Simulation summary

formula	symmetry	case	lab value	theory	remark	formation energy [eV/atom]
SnHgCu2S2Se2	C2, #5	-	-	PET-OMAD-S (machine-learned potential)	-	-0.30
rubidium silicofluoride (Rb2SiF6)	P6_3mc, #186	-	Rb2SiF6 (Fm-3m): formation enthalpy = -2912 kJ/mol, or -3.353 eV/atom (298.15 K, National Bureau of Standards evaluated thermochemical data)	r²SCAN	-	-3.42
CaMg14TiO16	Pmmm	-	-	r2SCAN+U	-	-2.97
Sr2HfS4	Pbca	-	-	HSE	-	-2.06
CuSr2LiP2	P-6m2, #187	-	-	r²SCAN	-	-1.04
Sn2SrP2	R-3m, #166	-	-	r2SCAN+rVV10	-	-0.62
KPrC2O6	C2/c, #15	-	-	r²SCAN	-	-2.28
SnNiPt2	P4/mmm, #123	-	-	r²SCAN	-	-0.35
IrZrSi	Pnma, #62	-	-	r²SCAN	-	-1.20
Rb3Ti3O20P5	Pca2_1, #29	-	-	B3LYP	-	-2.74
WTaAs2	Pmc2_1, #26	m/n superlattice, m = 1, n = 1	-	GGA-PBEsol	-	-0.29
SrNa5Cl7	Cmcm, #63	-	-	r²SCAN	-	-2.26
Sc3CSb	Pm-3m, #221	-	-	r²SCAN	-	-0.90
Mg3Ta2N4	P21/m	-	-	r²SCAN	-	-1.17
Mg2Hg4SeS5	P1	-	-	optB88-vdW	doubtful: it includes the strain energy of another functional's geometry	-0.63
FeBaN3	Amm2, #38	-	-	r²SCAN	-	-0.27